Simulation summary

Crystal; Space group; System; Functional; Remark; Result; experiment
tetragonal ScHf₂ZnN; P4/mmm; -; r2SCAN; -; "optical dielectric constant (real part, 633 nm) 8.2; ε_2 at 633 nm 18"; -
rhombohedral CaY₃Ni₁₄; R3m; -; r2SCAN; -; "electric field gradient (EFG) V_zz at calcium nuclei 0.08 ×10²¹ V/m²; asymmetry parameter η of the Ca EFG tensor 0.00; absolute value of eQV_zz/h at the calcium nucleus 0.076 MHz; frequency of the uppermost Ca NQR line 0.016 MHz"; -
T-yttrium tantalate; -; conduction-band electrons; HSE06 + spin-orbit coupling; -; "S (600 K, doping 1e+18 cm⁻³) -779 μV/K; S (600 K, doping 1e+19 cm⁻³) -580 μV/K; S (600 K, doping 1e+20 cm⁻³) -382 μV/K; S (600 K, doping 1e+21 cm⁻³) -184 μV/K"; -
hexagonal BaLaPd₄Sn₂; P6̄m2; -; r2SCAN; -; ρλ along the worst axis 72.8 ×10⁻¹⁶ Ω m²; -
pyrite-type manganese ditelluride; -; -; r2SCAN+rVV10; -; "modulus of rigidity (G) 28.9 GPa; Young's modulus of elasticity 71.1 GPa; Poisson ratio (ν) 0.23; density ρ 6.28 g/cm^3; K 43.9 GPa; universal anisotropy factor A_U 0.00"; density = 6.15 g/cm³ (from lattice constant), bulk modulus = 32.4 GPa (pyrite)
BaYCuTe2S; Cmcm; -; HSE06 + spin-orbit coupling; -; "intrinsic conductivity per unit relaxation time (σ/τ) at T = 600 K 0.00011 ×10¹⁸ per Ω m s; intrinsic conductivity per unit relaxation time (σ/τ) at T = 900 K 0.0064 ×10¹⁸ per Ω m s"; -
orthorhombic TiV₂O₆; Amm2; -; HSEsol; -; calculated E_g 2.1 eV; -
orthorhombic vanadium(III) oxyfluoride; Pnma; temperature: 300; Boltzmann equation in PET-OMat, on a structure that the potential relaxed and DFT didn't; -; "MLIP-BTE ⟨κ_lat⟩ at 300 K 9.49 W/m-K; lattice contribution to the thermal conductivity at 300 K, maximum over all directions (Boltzmann transport, machine-learnt potential) 16.71 W/m-K; Boltzmann-transport lattice thermal conductivity κ_l along the poorest-conducting direction at 300 K from a machine-learned force field 5.72 W/m-K; ratio of maximum to minimum directional lattice thermal conductivity at 300 K from the Boltzmann transport equation with a machine learning interatomic potential 2.92; average isotopically pure lattice thermal conductivity at 300 K (BTE, machine-learning potential) 9.49 W/m-K; mode-averaged relative phonon linewidth ⟨Γ/ω⟩ (MLFF + BTE, 300 K) 1.61 %"; -
tetragonal TiMoN; P4/mmm; -; PBEsol; -; softest optical mode frequency at q = 0 (negative if unstable) 221.2 cm⁻¹; -
tetragonal CoPd₇As₂; I4/mmm; double counting: fixed, bands: r2scan, kelvin: 600; r2SCAN+DMFT at 600 K with a fixed double counting; -; share of the density of states projected onto magnetic ions at the poorer gap edge in dynamical mean-field theory (0 if there is no gap or a wide band sets it) 0.00 %; -
monoclinic Bi₂NiSnO₆; P2₁/c; -; r2SCAN+U; -; average volume per atom 13 Å³/atom; -
orthorhombic ScAl₂N₃; Imm2; -; PBEsol; without LO-TO splitting; highest Γ-point phonon frequency 677 cm⁻¹; -
La2Ir4AsP3; P-4m2; -; r2SCAN; -; "modulus of rigidity (G) 80.2 GPa; Young's modulus of elasticity 210 GPa; Poisson ratio (ν) 0.31; density ρ 11.6 g/cm^3; K 182 GPa; universal anisotropy factor A_U 0.23"; -
cubic Ca₃Fe₄Ge₄; I4̄3m; -; r2SCAN; -; "number of electrons in occupied 3d states per Fe atom 6.8; E_F-referenced center of mass of the occupied Fe 3d partial DOS -2.85 eV; number of electrons in occupied 4s states per Ge atom 1.6; E_F-referenced center of mass of the occupied Ge 4s partial DOS -8.94 eV; number of electrons in occupied 4p states per Ge atom 3.7; E_F-referenced center of mass of the occupied Ge 4p partial DOS -2.76 eV"; -
wurtzite-derived beta-copper gallium oxide; -; Al on the Ga site (Al_Ga), doped with 25% aluminum; LDA; -; "calculated maximum gap around the Fermi energy 0.258 eV; calculated occupied-unoccupied gap 0.258 eV"; undoped CuGaO2 (Pna21): band gap = 1.47 eV (powder, diffuse reflectance absorption edge)
YNbNi; Pmmn; -; r2SCAN; -; calculated E_g 0.0 eV; -
AgInGeSe4; I-4; electrons; r2SCAN + spin-orbit coupling; -; "S (300 K, doping 1e+18 cm⁻³) -256 μV/K; S (300 K, doping 1e+19 cm⁻³) -96 μV/K; S (300 K, doping 1e+20 cm⁻³) -27 μV/K"; -
orthorhombic ScFe₂C₂; Fddd; -; r2SCAN; -; "electric field gradient (EFG) V_zz at carbon nuclei -1.91 ×10²¹ V/m²; asymmetry parameter η of the C EFG tensor 0.75"; -
monoclinic Zr₅TaC₆; C2/m; -; r2SCAN; -; 46 component of the elastic stiffness tensor in Voigt notation 10.1 GPa; -
Cmcm ZrSi2(010) on Fd-3m La2Hf2O7(110); -; -; r2SCAN+rVV10; -; "d_min (film–substrate) 2.02 angstrom; potential step due to the interface dipole 0.60 eV"; -
wurtzite GaN; P63mc; As on N's site next to Li on Ga's site; HSE06; As_N–Li_Ga can rearrange into a lower defect; "total magnetic moment in charge state +1 1 μB; total magnetic moment in charge state 0 0 μB; total magnetic moment in charge state -1 1 μB; total magnetic moment in charge state -2 0 μB"; -
tetragonal CaLa₂InC; P4/mmm; -; r2SCAN; -; "reflectivity at 450 nm 46 %; reflectivity at 550 nm 48 %; reflectivity at 633 nm 44 %; reflectivity at 650 nm 43 %"; -
orthorhombic MgIrGe₂; Cmcm; -; r2SCAN; -; calculated E_g 0.0 eV; -
tetragonal VTaGe; I4/mmm; -; HSE06; without LO-TO splitting; highest Γ-point phonon frequency 279 cm⁻¹; -